First-principles data

Q: What does r2SCAN+rVV10 give for MnS$_6$Te$_2$ [C2/m] (temperature: 300 K)?
A: The lattice thermal conductivity (a) is 0.87 W/(m K), the lattice thermal conductivity (b) is 7.5 W/(m K) and the lattice thermal conductivity (c) is 1.4 W/(m K).

Task: estimate the r2SCAN+D3(BJ) result for AgCuPd [P3m1].
Answer: resistivity times mean free path, ρλ (in the basal plane) 8.233 10⁻¹⁶ Ω m² and resistivity times mean free path, ρλ (along c) 12.29 10⁻¹⁶ Ω m²

Task: estimate the DFT-r2SCAN result for ordered BaIn$_{0.5}$Ga$_{0.5}$ [Amm2] (remark: elastically unstable).
Answer: density 5.06 g/cm³

Q: What does WC give for La3Cu4Sn4 [I-43m]?
A: The density of states within about 0.4 eV of the Fermi level is 0.624 states/eV per atom.

Task: estimate the MACE-MPA-0 (machine-learned potential) result for MgTiGa2 [P4/mmm].
Answer: formation energy -0.34 eV per atom

Task: estimate the r2SCAN+U result for the (110) facet of BNa$_2$O$_5$U [Cmcm] (O-terminated, with U beneath).
Answer: calculated gap at face 2.11 eV

Task: estimate the r2SCAN+rVV10 result for Cs$_2$HfS$_6$Tm$_2$ [C2/m].
Answer: volume 28.6 Å³ per atom

Task: estimate the DFT-r2SCAN result for BC$_4$KN$_4$ [I4$_1$/a].
Answer: electron density of states mass 19 m_e, effective density of conduction states at 300 K 2.1e+21 per cm³, distance to the next conduction band 0.00 eV, hole mass 12 m_e, hole density of states mass 20 m_e and effective density of valence states at 300 K 2.3e+21 per cm³

Q: What does HSE06+SOC give for CuIn$_3$P$_2$Te$_2$ [P$\bar{4}$m2]?
A: The undoped Seebeck coefficient (a, 600 K) is -346 μV/K, the undoped Seebeck coefficient (a, 900 K) is -237 μV/K, the undoped Seebeck coefficient (c, 600 K) is -535 μV/K and the undoped Seebeck coefficient (c, 900 K) is -400 μV/K.

Task: estimate the r2SCAN+rVV10 with HSE06 band edges result for interstitial Ti in zinc-blende CdTe [F-43m] (in the growth that favours it most) (remark: further charges may be stable).
Answer: formation energy with Fermi level at valence band top (charge +2) 0.05 eV and formation energy with Fermi level at valence band top (charge +1) 1.02 eV

Task: estimate the r2SCAN+U result for CuEu$_2$O$_{14}$S$_2$Te$_2$ [P$\bar{1}$].
Answer: field gradient Vzz (S) -1.62 ×10²¹ V/m², field gradient's asymmetry (S) 0.93, quadrupole coupling size (S) 2.72 MHz and highest NQR line (S) 1.54 MHz

In experiments on Fe2Mo3O8 (P63mc), the ordered moment is 4.6 μB (for Fe, 4.2 K, neutron powder diffraction).
Task: estimate the r2SCAN+U result for kamiokite (Fe$_2$Mo$_3$O$_8$).
Answer: largest atomic moment 3.45 μB, magnetisation 0.00 T and lead of parallel spins over the best other order -8.3 meV per magnetic atom

Task: estimate the DFT-HSE06 result for KLiLa2Br8 [P2/m].
Answer: calculated least direct gap 4.65 eV, calculated band gap with spin-orbit coupling 4.52 eV and calculated least direct gap with spin-orbit coupling 4.52 eV

Task: estimate the DFT-PBEsol result for Ge$_5$N$_8$Sr$_2$ [Pmn2$_1$].
Answer: net magnetic moment 0.00 μB per atom

Q: What does HSE06+SOC give for electrons in CsBrF6 [R-3] (remark: The electrons are so heavy that they may hop rather than move in bands, which the calculation assumes)?
A: The Seebeck coefficient at 300 K (doping 1e+18 per cm³) is -773 μV/K, the Seebeck coefficient at 300 K (doping 1e+19 per cm³) is -574 μV/K, the Seebeck coefficient at 300 K (doping 1e+20 per cm³) is -376 μV/K and the Seebeck coefficient at 300 K (doping 1e+21 per cm³) is -180 μV/K.

Q: What does DFT-r2SCAN give for barium carbonate [Pmmn] (temperature: 300 K)?
A: The lattice thermal conductivity within one 100 nm grain (a) is 1.1 W/(m K), the lattice thermal conductivity within one 100 nm grain (b) is 1.4 W/(m K) and the lattice thermal conductivity within one 100 nm grain (c) is 1.4 W/(m K).